{"compound": "Ga3 Y2", "space_group": "Fdd2, orthorhombic", "method": "r2SCAN", "n(Y 4d) per atom summed over filled states": 2.0, "occupied Y 4d band center relative to the Fermi level [eV]": -1.97, "n(Ga 4s) per atom summed over filled states": 1.1, "occupied Ga 4s band center relative to the Fermi level [eV]": -6.43, "n(Ga 4p) per atom summed over filled states": 2.2, "occupied Ga 4p band center relative to the Fermi level [eV]": -2.75}
{"compound": "Ca4 N1 Sn2", "space_group": "I4₁/amd, tetragonal", "method": "r2SCAN", "ε2^inter(3 eV)": 11, "ε2^inter(5 eV)": 6.1}
{"compound": "D019 YAl₃", "experiment": "formation enthalpy = -186 kJ/mol (at 298 K, by high-temperature Calvet calorimetry)", "method": "MS2", "E_f [eV per atom]": -0.5}
{"compound": "As1 In3 Se3", "space_group": "Cm, monoclinic", "system": "absolute temperature 300 K", "method": "r²SCAN+rVV10", "lattice thermal conductivity [W/m·K]": 2.4, "lattice thermal conductivity without isotope scattering [W/m·K]": 2.5, "lattice thermal conductivity of a polycrystal with 100 nm grains [W/m·K]": 1.7, "phonon thermal diffusivity [mm²/s]": 1.8, "heat capacity at constant volume (Cv) [MJ/(m³ K)]": 1.36, "heat-capacity-weighted anharmonic linewidth-to-frequency ratio in percent": 1.9}
{"compound": "Br8 Hg2 Pd1 Tl2", "space_group": "C2/m, monoclinic", "method": "r²SCAN+rVV10", "main component Vzz of the EFG tensor at Tl [×10²¹ V/m²]": -3.51, "asymmetry parameter of the electric field gradient at Tl": 0.55}
{"compound": "Mg1 Se1 Te1 Zn1", "space_group": "Pca2₁, orthorhombic", "system": "temperature: 900, bands: hse06, carriers: electrons, doping: 19", "method": "derived from AMSET without the carriers' screening of phonons (r²SCAN's bands fitted to HSE06's, with spin-orbit coupling), and from the phonons' Boltzmann equation (r²SCAN)", "figure of merit zT at 900 K and optimal electron doping, with κl scaled from its 300 K value": 0.163}
{"compound": "BaCu2TiS4", "space_group": "I222", "system": "at 1.5 GPa", "method": "GW (G₀W₀@HSE06)", "computed lowest direct band-gap energy E_dir [eV]": 1.808}
{"compound": "KBa2O6Br", "space_group": "Fm-3m", "method": "PBEsol", "remark": "doubtful", "hole effective mass (harmonic mean over directions) [m_e]": 2.304}
{"compound": "Ba3 Ga2 Hf1 O8", "space_group": "P3̄m1, trigonal", "method": "r2SCAN", "remark": "has imaginary modes", "frequency of the most unstable phonon mode [1/cm]": -95, "maximum phonon wavenumber [1/cm]": 824, "highest zone-centre LO frequency [1/cm]": 821}
{"compound": "Sr8P5Br", "space_group": "I-4", "method": "r²SCAN+rVV10", "electron effective mass [m_e]": 0.64}
{"compound": "Ge1 Ni1 Zr1", "space_group": "Pnma, orthorhombic", "method": "PBEsol+DMFT at 600 K with a fixed double counting, paramagnetic", "paramagnetic DMFT band gap [eV]": 0.0, "DMFT quasiparticle mass enhancement m*/mb": 1.17, "DMFT-calculated electronic heat capacity coefficient per f.u. [mJ/(mol K²)]": 1.7, "largest equal-time local moment along one axis in DMFT [μB]": 1.01, "maximum persistent local moment μ_loc (one Cartesian component, paramagnetic DMFT) [μB]": 0.04}
{"compound": "Cd1 Mg4 Se4 Te1", "space_group": "Imm2, orthorhombic", "method": "HSE06", "computed minimum direct energy gap [eV]": 2.34, "computed band gap with SOC [eV]": 2.27}
{"compound": "Cu1 Na2 O12 P4", "space_group": "C2/c, monoclinic", "method": "r²SCAN+U", "T_Curie [K]": 0.061, "mean-field critical temperature [K]": 0.14, "Curie–Weiss θ [K]": 0.14, "magnon band width [meV]": 0.13, "magnon stiffness constant D [meV Å²]": 0.16, "exchange stiffness [pJ/m]": 0.00}
{"compound": "Y5Si3", "space_group": "P63/mcm", "system": "Sb substituting for Si, 1 in 12", "method": "PBEsol", "density of states within about 0.4 eV of the Fermi energy [states/eV per atom]": 0.692}
{"compound": "calciotantite (CaTa₄O₁₁)", "system": "at the r2SCAN geometry", "experiment": "band gap = 4.5 eV (optical transmission)", "method": "HSE06 with spin-orbit coupling", "computed energy gap [eV]": 4.9}
{"compound": "SiBCNH₃Cl₅", "space_group": "P2₁/m, monoclinic", "method": "r²SCAN+rVV10", "electron effective mass [m_e]": 3.60}